With PET-OMAD-S (machine-learned potential), we obtain for ScGaN2 [R-3m] a C$_{44}$ of 77.65 GPa, a Poisson's ratio ν$_H$ in the Hill approximation of 0.306, a longitudinal acoustic velocity (polycrystalline average) of 7.785 km/s, a transverse wave speed c$_T$ in a polycrystalline solid of 4.113 km/s and a Debye temperature (elastic) of 629.6 K.

With GGA-PBEsol, we obtain for α-GeTe ((0001) in-plane biaxial strain of -2.4%) a C$_{44}$ of 49.10 GPa, a strain energy of 10.09 meV per atom, an average in-plane stress (tensile positive) of -2.630 GPa, a Poisson's ratio ν$_H$ in the Hill approximation of 0.200, a longitudinal acoustic velocity (polycrystalline average) of 3.763 km/s and a transverse wave speed c$_T$ in a polycrystalline solid of 2.305 km/s. In the lab, unstrained GeTe (R3m) shows a Poisson's ratio of 0.27 (resonant ultrasound spectroscopy at room temperature), a longitudinal speed of sound of 3.3 km/s (polycrystal, resonant ultrasound spectroscopy) and a transverse speed of sound of 1.8 km/s (polycrystal, resonant ultrasound spectroscopy).

With PET-MAD-S 1.6 (machine-learned potential), we obtain for Pd2AuInSn [P3m1] a C$_{44}$ of 23.21 GPa, a Poisson's ratio ν$_H$ in the Hill approximation of 0.377, a longitudinal acoustic velocity (polycrystalline average) of 3.638 km/s, a transverse wave speed c$_T$ in a polycrystalline solid of 1.617 km/s and a Debye temperature (elastic) of 202.0 K.

Calculations on Pd$_3$Lu [Pm$\bar{3}$m] with LDA yield a C$_{44}$ of 95.69 GPa, a Poisson's ratio ν$_H$ in the Hill approximation of 0.319, a longitudinal acoustic velocity (polycrystalline average) of 4.558 km/s, a transverse wave speed c$_T$ in a polycrystalline solid of 2.352 km/s and a Debye temperature (elastic) of 312.8 K.

Calculations on Al$_3$Sb$_2$As [I$\bar{4}$m2] with PET-MAD-S 1.6 (machine-learned potential) yield a C$_{44}$ of 42.65 GPa, a Poisson's ratio ν$_H$ in the Hill approximation of 0.258, an empirically predicted hardness H$_V$ of 4.821 GPa, a longitudinal acoustic velocity (polycrystalline average) of 4.913 km/s, a transverse wave speed c$_T$ in a polycrystalline solid of 2.805 km/s and a Debye temperature (elastic) of 308.4 K.

Calculations on HfPdSi [F$\bar{4}$3m] with r²SCAN yield a C$_{44}$ of 87.22 GPa, a Poisson's ratio ν$_H$ in the Hill approximation of 0.316, a longitudinal acoustic velocity (polycrystalline average) of 5.111 km/s, a transverse wave speed c$_T$ in a polycrystalline solid of 2.650 km/s and a Debye temperature (elastic) of 335.3 K.

With r²SCAN, we obtain for TaW$_2$N$_3$ [P$\bar{6}$2m] a C$_{44}$ of 145.4 GPa, a Poisson's ratio ν$_H$ in the Hill approximation of 0.282, a longitudinal acoustic velocity (polycrystalline average) of 6.412 km/s, a transverse wave speed c$_T$ in a polycrystalline solid of 3.531 km/s and a Debye temperature (elastic) of 537.3 K.

Calculations on zinc blende ZnSe with GGA-PBE yield a C$_{44}$ of 37.02 GPa, a Poisson's ratio ν$_H$ in the Hill approximation of 0.294, a longitudinal acoustic velocity (polycrystalline average) of 4.277 km/s, a transverse wave speed c$_T$ in a polycrystalline solid of 2.310 km/s and a Debye temperature (elastic) of 267.9 K. Experimentally, ZnSe (F-43m) has a C44 of 44 GPa (cubic, 293 K), a Poisson's ratio of 0.28 (polycrystal, CVD), a longitudinal speed of sound of 4.58 km/s, a transverse speed of sound of 2.46 km/s and a Debye temperature of 271.7 K (calorimetric, extrapolated to 0 K).